compound; symmetry; system; functional; remark; result; measured
Rb3CaPb2Br9; P-3m1; -; r2SCAN+rVV10; -; "energy above hull (E_hull) 78 meV/atom; cohesive energy Ec 3.25 eV per atom; mass per unit volume 4.05 g/cm3; SOC-corrected formation energy -1.596 eV per atom"; -
La2ScPt3Si4; P-4m2; neutral Pt interstitial (Pt_i), supercell of 30 atoms; optB88-vdW; -; electronic DOS in a window of about ±0.4 eV centered on the Fermi energy 0.426 states/eV per atom; -
Na7Fe3O8; P-1; -; HSE06; -; computed bandgap 3.69 eV; -
CoCrRuO6; P42nm; -; r2SCAN+U; -; DOS at the Fermi level 0.16 per eV per atom; -
Ti2CrIr2NiGa2; P-4m2; -; PBEsol+SOC; -; "electronic DOS in a window of about ±0.2 eV centered on the Fermi energy 0.555 states/eV per atom; largest single-site spin moment (m_max) 1.407 μB; highest atom-resolved orbital moment mL in absolute value 0.032 μB"; -
NaAuBr4·2H2O; Pnma; -; r2SCAN+rVV10; -; "energy above hull (E_hull) 0.0 meV/atom; cohesive energy Ec 3.07 eV per atom; mass per unit volume 4.43 g/cm3; SOC-corrected formation energy -0.915 eV per atom"; -
HfNi2Si2 on top of GaN(0001); -; -; r2SCAN with HSE06 band edges; this method failed its lab check; "Schottky barrier height for electrons 0.25 eV; Schottky barrier height for holes 2.90 eV"; -
ScPdZnGa; F-43m; -; r²SCAN; -; "partial DOS of Sc 3d states at EF per eV and Sc atom 0.56; partial DOS of Pd 4d states at EF per eV and Pd atom 0.27; partial DOS of Zn 3d states at EF per eV and Zn atom 0.006; partial DOS of Ga 4s states at EF per eV and Ga atom 0.029; partial DOS of Ga 4p states at EF per eV and Ga atom 0.21"; -
Ag2Ni2TeO6; C2/m; -; HSE06; -; max abs(m) in Ni atomic spheres 1.70 μB; -
Ti4NbNi; P4/mmm; -; r²SCAN; -; "plasma energy 3.65 eV; rms Fermi velocity ⟨v_F²⟩^(1/2) 2.75 ×10⁵ m/s; ρ0λ product 11.4 ×10⁻¹⁶ Ω m²; min. plasma freq. 2.64 eV; plasma frequency along the direction where it is highest 4.06 eV; product of bulk resistivity and mean free path (ρ0λ) along the optimal axis 9.12 ×10⁻¹⁶ Ω m²"; -
C7H16N8O4S2; C2; -; r2SCAN+rVV10; -; "hole eff. mass (c direction) 3.8 m0; m*h,b 13 m0"; -
ferroelectric LiTaO3; R3c; -; WC; doubtful: it includes the strain energy of another functional's geometry; formation enthalpy -2.84 eV per atom; formation enthalpy -1416 kJ/mol (rhombohedral, powder, 298 K, oxide melt solution calorimetry with thermochemical cycle)
MgCd3SeTe3; P3m1; -2.4% biaxial strain in the (0001) plane; HSEsol; -; computed bandgap 1.23 eV; -
GdPd; Cmcm; -; r2SCAN+rVV10; -; formation enthalpy -0.84 eV per atom; formation enthalpy -0.856 eV/atom (298 K, high temperature calorimetry)
AcMgPuO6; P312; -; r2SCAN shifted to the HSE06 gap; -; "real part of the refractive index at 589 nm with the electric field perpendicular to c 2.26; refractive index along the c axis at 589 nm 2.22"; -
AuSn2P; R-3m; -; HSE06; -; computed fundamental gap including spin–orbit effects 0.00 eV; -
LiLa2Rh4As3; P-4m2; -; r²SCAN; -; "ε1 at 633 nm 6.9; imaginary dielectric function ε2(633 nm) 16"; -
Ca2IrAu3Ga4; P-4m2; -; r²SCAN; -; "σ_abs/V for a small spherical nanoparticle in water at λ = 400–700 nm 24 μm²/μm³; σ_abs/V for a small spherical nanoparticle in water at λ = 700–1350 nm 4.2 μm²/μm³"; -
VMnFeAl; F-43m; -; LDA; -; volume per atom 11.2 Å^3/atom; -
Rb2NaAl6F21; C2; interstitial Al, in the growth that favours it most; r2SCAN with HSE06 band edges; By its imaginary polar vibration the perfect crystal would distort at 0 K, and these numbers are for the undistorted form; "defect formation energy at the valence band maximum (q = +1) -3.48 eV; defect formation energy at the valence band maximum (q = -1) 13.50 eV"; -
NiAs-type scandium monotelluride; P63/mmc; -; linear response in PBEsol, with spin-orbit coupling; -; λ with SOC 0.37; -
La3Mg2Sb3O14; R-3m; -; r²SCAN; -; bulk modulus K 160 GPa; -
Cd3SnHgSe5; R3m; -; r²SCAN; -; electronic DOS in a window of about ±0.2 eV centered on the Fermi energy 0.155 states/eV per atom; -
Rh2AlSi; Cmcm; -; r²SCAN; -; "ε1 at 633 nm 3.3; imaginary dielectric function ε2(633 nm) 10"; -